First-principles data

r²SCAN predicts that LaPdCu4 (space group P-6m2) has a mean Bader basin volume V$_{Bader}$ of La of 20.9 Å^3, a mean Bader basin volume V$_{Bader}$ of Pd of 18.2 Å^3 and a mean Bader basin volume V$_{Bader}$ of Cu of 14.4 Å^3.
r²SCAN gives Ag$_2$As$_3$ (space group C2/m) a ΔE(VB1–VB2) of 0.02 eV.
r²SCAN+U predicts that Li$_5$Co$_3$O$_8$ (space group P1) has a theoretical E$_g$^dir of 1.41 eV.
PBEsol predicts that MgCd$_3$TeS$_3$ (space group Cm) has a B$_0$ of 54 GPa.
vdW-DF2 gives a LaZnNiGe$_2$(100) slab (space group I$\bar{4}$m2) (4.1 Å film) (remark: doubtful) a vacuum work function of 4.19 eV.
PET-OMat-S (machine-learned potential) predicts that ZrRuZn$_2$ (space group P4/mmm) (remark: without LO-TO splitting) has an ω$_{max}$(Γ) of 232 cm^-1.
r²SCAN predicts that SrY2H4O2 (space group I4/mmm) has an E$_f$ of -1.83 eV per atom.
r²SCAN with HSE06 band edges predicts that a native O interstitial in pyrite-type SnO$_2$ has a zero-phonon transition energy for hole capture by the q = 0 defect of 1.32 eV.
r²SCAN gives a Mg$_2$TaN$_3$(100) slab (space group C2/c) (top layer MgN, then TaN) an unoccupied surface-state depth (E$_c$ − E$_{ss}$) of 0.21 eV and an isotropic surface stress f (tensile positive) of -3.3 N/m.
r²SCAN and r²SCAN+rVV10 predicts that BaAg$_2$HfSe$_4$ (space group I222) (remark: signs depend on the cell's orientation) has an ionic contribution to the electro-optic coefficient r$_{52}$ of -3.90 pm/V, an ionic contribution to the electro-optic coefficient r$_{41}$ of -3.15 pm/V and an ionic contribution to the electro-optic coefficient r$_{63}$ of -3.15 pm/V.
Experiment gives CrN (Fm-3m) a volume of 8.92 Å³/atom (diffraction). r²SCAN gives CrN (space group F$\bar{4}$3m) an average volume per atom of 10.6 Å³ per atom.
r²SCAN predicts that a ZnGa$_2$SiAs$_4$(001) slab (space group I$\bar{4}$2m) (top layer a half layer of Ga, then 2 As, from the bulk band edges) has an E$_{vac}$ − E$_{VBM}$ of 4.80 eV.
r²SCAN+rVV10 gives amorphous SiO$_2$–B$_2$O$_3$–TiO$_2$–Al$_2$O$_3$ (57.5 mol% SiO$_2$, 19.4 mol% B$_2$O$_3$, 17.5 mol% TiO$_2$, 5.6 mol% Al$_2$O$_3$) (remark: a learned potential made the glass) a density (d) of 2.347 g/cm^3, an elastic modulus of 56.253 GPa, a mean cationic coordination number ⟨CN⟩ of 3.806, an average nearest-neighbor bond length of 1.607 Å and an energy of formation from the elements of -2.888 eV per atom.
PBEsol predicts that CdCN2 (space group R-3m) (+1% biaxial strain in the (0001) plane, other dimensions held) has a ΔE vs. the undeformed cell of 1.431 meV atom⁻¹ and an avg. in-plane stress (+ = tension) of 1.722 GPa.
r²SCAN predicts that D019 MoCo3 (space group P63/mmc) (at 300 K) has a cutoff frequency for 50% of the phonon heat transport of 155 cm^-1 and a cutoff frequency for 90% of the phonon heat transport of 226 cm^-1.
r²SCAN predicts that V$_4$O$_9$ (space group Pnma) has an E$_f$ of -2.55 eV per atom.
r²SCAN predicts that Ti$_4$Co$_3$Zn (space group Pmmm) has a Ti–Co nearest-neighbor distance of 2.55 Å and a Ti–Zn nearest-neighbor distance of 2.63 Å.
PBEsol predicts that LaCr2Si2C (space group P4/mmm) (+1% uniaxial strain along [001]) has a lowest Γ-point phonon frequency excluding acoustic modes (imaginary reported as negative) of 164.1 cm^-1.
r²SCAN+rVV10 predicts that CaSb3 (space group C2/m) has a reflectivity at 450 nm of 55 %, a reflectivity at 550 nm of 55 %, a reflectivity at 633 nm of 53 % and a reflectivity at 650 nm of 52 %.
r²SCAN+U gives Cr$_3$Nb(PO$_4$)$_6$ (space group R3) a P–O nearest-neighbor distance of 1.52 Å, a Cr–O nearest-neighbor distance of 1.86 Å and a Nb–O nearest-neighbor distance of 1.94 Å.
r²SCAN gives TlAsF4 (space group C2) an E$_{hull}$ of 8 meV atom⁻¹, an atomisation energy per atom of 3.57 eV per atom, a theoretical density of 5.26 g/cm^3 and a DFT+SOC formation energy of -2.128 eV per atom.
r²SCAN + spin-orbit coupling gives electron carriers in AlVO$_4$ (space group Cmcm) a Seebeck coefficient S at T = 600 K and doping concentration 1e+18 cm⁻³ of -877 μV K⁻¹, a Seebeck coefficient S at T = 600 K and doping concentration 1e+19 cm⁻³ of -678 μV K⁻¹, a Seebeck coefficient S at T = 600 K and doping concentration 1e+20 cm⁻³ of -480 μV K⁻¹ and a Seebeck coefficient S at T = 600 K and doping concentration 1e+21 cm⁻³ of -282 μV K⁻¹.
r²SCAN+rVV10 gives the cubic Ca(110)/orthorhombic RuSb$_2$(110) interface a d$_{min}$ (film–substrate) of 2.74 Å and an interface dipole potential step ΔV of -1.56 eV.
r²SCAN+rVV10, against HSE06's band edges predicts that interstitial Se in Sr2Bi2Se5 (space group P-3m1) has a donor ionization energy ΔE$_D$ from the conduction band edge of 0.89 eV and a deepest defect level measured from the nearest band edge of 0.35 eV.